formula & space group & system & method & remark & result & experiment \\
\hline
InSn2Br5 & I4/mcm & - & r²SCAN & - & electron effective mass 0.46 m0 & - \\
ScOCl & R-3m & - & r2SCAN+rVV10 & - & mean atomic volume 16 Å³ per atom & - \\
hexagonal SrLaAl$_6$ & P-6m2 & - & r²SCAN & - & mean atomic volume 23 Å³ per atom & - \\
Ge3Si5 & Cm & -1.5% biaxial strain in the (100) plane & GFN1-xTB (tight binding) & - & calculated electronic band gap 0.2 eV & - \\
Al2CoNi & P4/mmm & - & EAM (force field) & - & mean atomic volume 13 Å³ per atom & - \\
BaNiF4 & Cmc21 & - & r²SCAN & - & ρ 5.21 g/cm3; E$_{hull}$ (compound itself excluded from the hull) 1 meV per atom; atomization energy per atom 4.94 eV per atom & - \\
monoclinic Ag$_3$SeBr & P2$_1$/m & - & HSE & - & calculated minimum direct energy gap 1.21 eV & - \\
clinocervantite (antimony tetroxide) & - & - & r²SCAN & - & modulus of rigidity 75 GPa; E-modulus 181 GPa & - \\
cubic LiRhTl$_2$ & Fm-3m & - & GGA-PBEsol & - & ρ 11.97 g/cm3; total DOS at the Fermi energy 0.37 per eV per atom & - \\
cubic SrNiH$_3$ & Pm-3m & - & r²SCAN & - & enthalpy of formation -0.5 eV per atom & - \\
tetragonal YFe$_2$Ge$_2$ & I4/mmm & - & GGA-PBEsol & - & magnetization M 0.0 μB per atom & - \\
Na2PtSe2 & Cmc21 & - & r2SCAN+rVV10 with independent particles and r2SCAN+rVV10's gap & - & independent-particle electronic dielectric constant 7.67; polarization anisotropy of the absorption onset 0.12 eV & - \\
orthorhombic Zn(OH)F (zinc hydroxyfluoride) & Pmn2$_1$ & - & r²SCAN & - & mean atomic volume 9 Å³ per atom & Zn(OH)F (Pnma): volume 9.38 Å³/atom (diffraction) \\
B2 LuAg & - & - & r²SCAN & - & bulk elastic modulus 82 GPa & - \\
orthorhombic CaSn & Cmcm & - & linear response in PBEsol & - & electron-phonon coupling constant 0.40 & - \\
orthorhombic Cs$_2$Pd$_3$Se$_4$ & Fmmm & - & r2SCAN+rVV10 & - & mean atomic volume 28 Å³ per atom & - \\
face-centered cubic titanium & - & external pressure of 4 GPa & GGA-PBEsol & - & ρ(300 K) 33 micro-ohm cm & Ti (α hcp, P63/mmc) at ambient pressure: resistivity 42 μΩ cm \\
Cs3FeAuO4 & C2/c & - & r²SCAN & - & ρ 5.94 g/cm3; atomization energy per atom 3.66 eV per atom & - \\
monoclinic SrAl$_2$Si$_2$O$_8$ (strontium aluminosilicate) & C2/c & - & r2SCAN+rVV10 & - & calculated minimum direct energy gap 5.37 eV & - \\
cubic Li$_3$P (lithium phosphide) & Fm-3m & - & GGA-PBE & - & hole conductivity effective mass (directional harmonic mean) 0.415 m0 & - \\
monoclinic NaZnNi$_2$O$_4$ & C2/m & - & r²SCAN & - & ρ 5.91 g/cm3; E$_{hull}$ (compound itself excluded from the hull) 39 meV per atom; atomization energy per atom 4.27 eV per atom & - \\
ZnSiN2 & R-3m & - & GGA-PBEsol & - & static ε$_r$ 43 & - \\
orthorhombic Ac$_2$TiO$_5$ & Pnma & - & r²SCAN & - & mean atomic volume 17 Å³ per atom & - \\
rhombohedral K$_2$Ni(OH)$_6$ & R-3 & - & GGA-PBE & - & ρ 2.63 g/cm3; E$_{hull}$ (compound itself excluded from the hull) 32 meV per atom; atomization energy per atom 3.70 eV per atom & - \\
fcc calcium & Fm-3m & +2% biaxial strain in (111), no Poisson relaxation & GGA-PBEsol & doubtful & free-carrier plasma energy in the ab plane 4.188 eV & - \\
rutile vanadium dioxide & P4$_2$/mnm & - & GGA-PBEsol & - & density of states within about 0.4 eV of the Fermi energy 0.536 states/eV per atom; spin polarization near E$_F$ 71.50 %; maximum local spin moment 0.802 Bohr magnetons & - \\
trigonal MgBe$_2$N$_2$ & P-3m1 & uniaxial strain ε = +1% along [0001] & PET-MAD-S 1.6 (machine-learned potential) & - & κ$_l$,avg (300 K) 33.53 W/(m K); κ$_{lat}$ ⊥ c at 300 K 38.69 W/(m K); κ$_L$ along the c axis at 300 K 23.22 W/(m K); isotopically pure lattice thermal conductivity κ$_{pure}$ at 300 K, averaged over x, y and z 35.16 W/(m K) & - \\
rhombohedral AgTaO$_3$ (silver tantalate) & R-3c & - & GGA-PBE & - & mean atomic volume 12 Å³ per atom & AgTaO3 (R3c): volume 12.10 Å³/atom (diffraction) \\
tetragonal TiSnS$_4$ & I-4 & - & GGA-PBEsol & doubtful & average high-frequency dielectric constant 7.318; directionally averaged long-wavelength refractive index 2.705 & - \\
MoNi2P3 & P-6m2 & - & r²SCAN & - & ρ 6.50 g/cm3; atomization energy per atom 4.73 eV per atom; total DOS at the Fermi energy 0.348 per eV per atom & - \\
B4 zinc oxide & - & - & r²SCAN & - & highest hole effective mass in any crystal direction 2.68 m0; density of states effective mass of holes m$_{dh}$ 2.94 m0; VB1–VB2 splitting at the VBM 0.00 eV; minimum splitting between the top two valence bands near the VBM 0.00 eV & hole mass 0.59 m_e (wurtzite) \\
rhombohedral In$_3$Ga$_2$P$_4$As & R3m & - & DFT-LDA & - & mean atomic volume 24 Å³ per atom & - \\